Task: estimate the r²SCAN + SOC result for barium chromate (space group Cmcm).
Answer: energy separation of the spin-split valence bands 0.00 meV, valence-band spin-splitting strength α_v 0.00 eV Å, conduction band spin-splitting energy 0.00 meV and spin-splitting strength α in the conduction band 0.00 eV Å

Task: estimate the r²SCAN+rVV10 result for P-6m2 MoC(10-10) on Fm-3m Rh(110).
Answer: ideal work of separation 4.68 J/m^2, shortest interatomic distance across the interface 1.91 Å and contact potential 0.79 eV

Task: estimate the DFT (r2SCAN) result for BaCu2Si2O7 (space group Pnma).
Answer: avg. on-site spring constant k of Ba 78 N/m, avg. on-site spring constant k of Cu 238 N/m, avg. on-site spring constant k of Si 708 N/m and avg. on-site spring constant k of O 299 N/m

Task: estimate the DFT (r2SCAN) result for VRh6Al (space group P4/mmm).
Answer: net magnetic moment μ 0.00 μB per atom

Task: estimate the DFT (r2SCAN) result for LaY2Mg3Ir2Pt (space group Amm2).
Answer: imaginary part of the interband dielectric function at 0.5 eV 65, imaginary part of the interband dielectric function at 0.75 eV 53, imaginary part of the interband dielectric function at 1 eV 42, imaginary part of the interband dielectric function at 1.25 eV 34, imaginary part of the interband dielectric function at 1.5 eV 26 and imaginary part of the interband dielectric function at 2 eV 20

Task: estimate the r²SCAN+rVV10 result for GeSi8C9 (space group P63cm).
Answer: ρ_calc 3.57 g/cm3, decomposition energy (negative if stable) 39 meV per atom and cohesive energy 6.47 eV atom⁻¹

Q: What does DFT (r2SCAN) give for Cd5ZnTe6 (space group P3m1) (remark: without LO-TO splitting)?
A: The maximum zone-center phonon frequency (no LO-TO splitting) is 182 1/cm.

Q: What does DFT (r2SCAN) give for HfTiSbAs (space group P63mc)?
A: The ρ × λ (worst axis) is 47.7 ×10⁻¹⁶ Ω m².

Task: estimate the DFT (r2SCAN) result for W2CoIr5 (space group Amm2).
Answer: net magnetic moment μ 0.00 μB per atom

Q: What does DFT (r2SCAN) give for Li7PtO6 (space group R3)?
A: The net magnetic moment μ is 0.07 μB per atom.

Q: What does DFT (r2SCAN) give for fluorine incorporated on the oxygen sublattice (F_{O}) (next to 1 Rh) in Ba3CaRh2O9 (space group P-3m1) (site fraction 1/18)?
A: The substitutional energy is -2.18 eV.

Task: estimate the PBEsol ΔSCF, scaled to measurement result for Li2LaAlO4 (space group P3121).
Answer: estimated E_abs (Ce³⁺, lowest 4f→5d) 3.01 eV

Q: What does DFT (r2SCAN) give for InAlO3 (space group R-3) (at 600 kelvin)?
A: The third-order force as a percentage of the second-order force for classical thermal displacements is 18, the percent of heat-carrying phonon scattering due to four-phonon processes is 8 and the percentage contribution of tunneling to thermal conductivity is 10.

Q: What does r²SCAN+rVV10 with HSE06 band edges give for terbium nitride (100)/germanium monosulfide (001) (remark: 4f levels left out)?
A: The VBO (film − the substrate) is -0.667 eV and the CBO (film − the substrate) is -1.63 eV.

Task: estimate the vdW-DF3-opt2 result for Rh3Sn (space group Pm-3m) (remark: doubtful: it includes the strain energy of another functional's geometry).
Answer: ΔE_f -0.22 eV atom⁻¹

Q: What does r²SCAN+rVV10 give for C6H18Si2Te (space group C2/c)?
A: The EFG V_zz (Si) is 6.03 ×10²¹ V/m², the EFG asymmetry parameter η at the Si site is 0.02, the EFG V_zz (Te) is -46.0 ×10²¹ V/m² and the EFG asymmetry parameter η at the Te site is 0.51.

Q: What does hybrid DFT (HSE06) give for Sr2SnGeSe5 (space group Cmc21)?
A: The computed E_g^SOC is 0.00 eV.

Task: estimate the DFT (r2SCAN) result for Rb3Y3NpO8 (space group R-3m).
Answer: valence-band hole effective mass within the ab plane 20 m_0 and hole effective mass along c 35 m_0

Task: estimate the DFT (r2SCAN) result for CuPd3Te6 (space group R3).
Answer: G 16.6 GPa, elastic modulus (E) 46.5 GPa, ν 0.40, ρ_calc 7.74 g/cm3, bulk modulus B 73.6 GPa and universal anisotropy index A^U 1.3

Task: estimate the DFT (r2SCAN) result for the (110) surface of TaMnAl (space group Cmcm).
Answer: γ_surf 2.36 J/m^2

Q: What does HSE06 + SOC give for Sn2TeSe6 (space group C2/m)?
A: The thermopower of the undoped material at 300 K assuming DOS-proportional scattering is -413 μV/K, the thermopower of the undoped material at 600 K assuming DOS-proportional scattering is -197 μV/K and the thermopower of the undoped material at 900 K assuming DOS-proportional scattering is -124 μV/K.

Task: estimate the DFT (r2SCAN) result for TiTa5C6 (space group C2/m).
Answer: density of electronic states at ε_F 0.31 per eV per atom

Q: What does DFT (r2SCAN) give for rubidium metavanadate (space group Pbcm) (at 300 kelvin)?
A: The median heat-carrier speed in the most thermally conductive direction is 3.2 km s⁻¹.

Task: estimate the AM05 result for ZrNi4S4 (space group I-42m).
Answer: ΔE_f -0.48 eV atom⁻¹

Task: estimate the DFT (r2SCAN) result for YAg2 (space group I4/mmm).
Answer: avg. on-site spring constant k of Y 110 N/m and avg. on-site spring constant k of Ag 58 N/m

Q: What does DFT (r2SCAN) give for SrScSi4N7 (space group P63mc)?
A: The electron band mass is 1.20 m_0.

Q: What does DFT (r2SCAN) give for Ti3Nb2Cr2 (space group C2/m) (on the lattice of Ti3Nb2Mo2)?
A: The mean nearest-neighbor separation is 2.672 Å and the avg. NN distance at the Cr site (14 neighbors) is 2.934 Å.

Q: What does DFT (r2SCAN) give for KLaTiO4 (space group P4/nmm)?
A: The wavenumber of the most intense infrared band is 307 1/cm, the intensity of the strongest IR band is 2817 km/mol, the total integrated IR intensity is 7385 km/mol and the highest LO frequency of the IR-active modes is 887 1/cm.

Measurements on Sb2Se3 (Pnma) find a formation enthalpy of -128.7 kJ/mol (298.15 K, weighted average of two determinations, calorimetry).
Task: estimate the r²SCAN+rVV10 result for rhombohedral Sb2Se3 (space group R-3m).
Answer: ΔE_f -0.27 eV atom⁻¹

Q: What does DFT (r2SCAN) give for NiPt4Cu (space group P4/mmm)?
A: The Re ε_r at 633 nm wavelength is -17 and the imaginary dielectric function ε_2(633 nm) is 21.

Q: What does DFT (r2SCAN) give for BaSr3Au4Pb4 (space group C2/m)?
A: The avg. NN distance at the Pb site (3 neighbors) is 2.873 Å.

Q: What does r²SCAN+rVV10 give for SrZnSbBr (space group R-3m)?
A: The average net Bader charge per Sr atom is 1.50 e, the average net Bader charge per Zn atom is 0.38 e, the average net Bader charge per Sb atom is -1.08 e and the average net Bader charge per Br atom is -0.80 e.